First-principles data

Within r2SCAN+rVV10, UBr2F2 [C2/m] is found to have a hole mass (along b) of 14 m_e and a hole mass (at 2° from a) of 44 m_e.

Ag4Au5 [I4/mmm, no. 139] was studied in r2SCAN, where its nearest neighbours (Ag–Ag) equals 2.89 Å and its nearest neighbours (Au–Au) equals 2.89 Å.

Within r2SCAN, BiHRh3 [Pm-3m, no. 221] is found to have a mean Bader charge (Rh) of -0.20 e, a mean Bader charge (Bi) of 0.72 e and a mean Bader charge (H) of -0.13 e.

Within SCAN, Hf2V3Os [R-3m] is found to have a calculated band gap of 0.00 eV.

Within HSE06 + SOC, negative charge carriers (e⁻) in beta-selenium(IV) oxide [Pmc21, no. 26] is found to have a Seebeck coefficient at 600 K (doping 1e+18 per cm³) of -710 μV/K, a Seebeck coefficient at 600 K (doping 1e+19 per cm³) of -512 μV/K, a Seebeck coefficient at 600 K (doping 1e+20 per cm³) of -316 μV/K and a Seebeck coefficient at 600 K (doping 1e+21 per cm³) of -141 μV/K.

Within r2SCAN+rVV10, Ba2IrSbN [P4/mmm] is found to have a calculated band gap with spin-orbit coupling of 0.00 eV.

Ba2FeNbO6 (BFN) [P-3m1, no. 164] was studied in r2SCAN+U, where its nearest neighbours (Nb–O) equals 1.97 Å, its nearest neighbours (Fe–O) equals 1.98 Å and its nearest neighbours (Ba–O) equals 2.80 Å.

AsInO3 [Pnma, no. 62] was studied in r2SCAN, where its energy above hull equals 43 meV/atom, its cohesive energy equals 4.27 eV/atom and its density equals 6.30 g/cm³.

Within r2SCAN, Ga4In5 [C2/m, no. 12] is found to have an elastic constant (C11) of 54.7 GPa, an elastic constant (C12) of 32.9 GPa, an elastic constant (C13) of 39.8 GPa, an elastic constant (C22) of 67.5 GPa, an elastic constant (C23) of 38.8 GPa and an elastic constant (C33) of 72.5 GPa.

Within MS1, Cd3MnS3Se [Amm2] (+2% biaxial strain in the (001) plane) is found to have a net magnetic moment of 0.62 μB/atom.

Ba2Ge3Zn6 [P-62m, no. 189] was studied in r2SCAN, where its reflectance (450 nm) equals 57 %, its reflectance (550 nm) equals 54 %, its reflectance (633 nm) equals 52 % and its reflectance (650 nm) equals 50 %.

Within r2SCAN, delafossite palladium cobaltate [R-3m, no. 166] is found to have a resistivity at 300 K (a) of 3.5 μΩ cm and a resistivity at 300 K (c) of 950 μΩ cm. Experiment gives CoPdO2 (R-3m) a resistivity of 2.6 μΩ cm (delafossite, in the basal plane, 300 K, transport) and a resistivity of 1070 μΩ cm (single crystal, along c, 300 K).

Within GW (G0W0 from PBEsol), copper-site silver in Al2Cu2Se3Te [C2, no. 5] (25% Ag doping) is found to have a calculated widest gap near the Fermi level of 1.718 eV and a calculated gap between filled and empty levels of 1.718 eV.

Sodium in an interstitial position in non-crystalline Zr33.33O66.67 was studied in HSE06 (remark: this method failed its lab check; a learned potential made the glass; the carrier often lies away from the defect), where its standard deviation over sites of the transition level above valence band (+1/0) equals 0.19 eV.

Within r2SCAN, Eu2Si5N8 [Pmn21] (remark: has imaginary modes; without LO-TO splitting) is found to have a highest zone-center phonon frequency of 1143 cm-1.

Within r2SCAN, Gd2GeB2O8 [Pbcn] is found to have a field gradient Vzz (Gd) of 21.2 ×10²¹ V/m², a field gradient's asymmetry (Gd) of 0.48, a quadrupole coupling size (Gd) of 652 MHz, a highest NQR line (Gd) of 338 MHz, a field gradient Vzz (Ge) of -5.75 ×10²¹ V/m² and a field gradient's asymmetry (Ge) of 0.37.

Within r2SCAN, Co2C (dicobalt carbide) [Pnnm, no. 58] is found to have a highest mode slope of 3.5 cm-1/GPa, a highest mode Gruneisen parameter of 1.24, a least Gruneisen parameter of modes from 50 cm-1 of 0.03 and a bulk modulus of 244 GPa.

Within HSE06, Al3InLa4Zn4 [Pm, no. 6] (uniaxial ε_[100] = -2.25%, ε_⊥ = 0) is found to have a density of states within about 0.4 eV of the Fermi level of 0.430 states/eV per atom, an energy relative to the unstrained cell of 4.207 meV/atom and a uniaxial stress, positive in tension of -2.618 GPa.

Within r2SCAN, MnRhZn2 [I4/mmm] is found to have an electrons per atom (filled shells, Mn 3d) of 5.6, a band centre from the Fermi level (filled shells, Mn 3d) of -3.30 eV, an electrons per atom (filled shells, Rh 4d) of 8.7, a band centre from the Fermi level (filled shells, Rh 4d) of -2.55 eV, an electrons per atom (filled shells, Zn 3d) of 10 and a band centre from the Fermi level (filled shells, Zn 3d) of -7.56 eV.

A (0001) slab of BaC2CeFO6 [R-3m, no. 166] (terminated by a half-occupied layer of Ba, with F beneath) was studied in r2SCAN+U, where its outer atoms move out from slab middle (Ba) equals -0.29 Å.

Al2Li2SeTe3 [C2, no. 5] was studied in r2SCAN, where its formation energy equals -0.96 eV/atom.

Within r2SCAN with hybrid band edges, amorphous Ga0.8La0.2O1.09N0.27 on GaN (remark: a learned potential made the glass) is found to have a hole barrier of 0.024 eV.

HgS2Se2Zn3 [R3m, no. 160] (-1% (0001) biaxial strain) was studied in MACE-MPA-0 (machine-learned potential), where its energy relative to the unstrained cell equals 1.466 meV/atom and its mean in-plane stress, positive in tension equals -1.018 GPa.

Within r2SCAN, Fe3Ta4 [P6/mmm, no. 191] is found to have a density of 14.09 g/cm³, a mean distance to the nearest neighbour of 2.573 Å, a lattice constant a of 4.880 Å, a lattice constant c of 5.094 Å and a mean distance from the Fe site to its 12 nearest neighbours of 2.703 Å.